Benchmark for CoTe2 (Pnnm)

Band gap. Calculations give 0.00 eV with LDA, 0.00 eV with RPBE, 0.00 eV with PBEsol and 0.00 eV with r2SCAN. Measurements give 0 eV (a metal, no gap).

Volume. Calculations give 20.47 Å³/atom with LDA, 21.84 Å³/atom with PET-MAD-S 1.6 (machine-learned potential), 20.95 Å³/atom with PBEsol and 21.99 Å³/atom with PET-OMat-S (machine-learned potential). Measurements give 21.60 Å³/atom (diffraction).

Entropy at 300 K. Calculations give 108 J/(K mol CoTe2) with PBEsol. Experiment gives 114.5 J/(mol K) (standard entropy, 298.15 K, adiabatic-shield calorimetry from 5 K).

Debye temperature. Calculations give 295.4 K with PBEsol. Measurements give 273 K (from heat capacity below 7 K, on a single crystal) and 273.1 K (orthorhombic marcasite, single crystal, calorimetric, heat capacity).

Heat capacity at 300 K. Calculations give 73.98 J/(K mol CoTe2) with PBEsol. Measurements give 75.24 J/(mol K) (heat capacity, 298.15 K, adiabatic-shield calorimetry).

Formation energy. Calculations give -0.23 eV/atom with PBEsol and -0.258 eV/atom with LDA. Experiment gives -19.5 kcal/mol, or -0.282 eV/atom (formation enthalpy, measured at 603-723 K, corrected to 298 K with estimated heat capacity change, emf cell).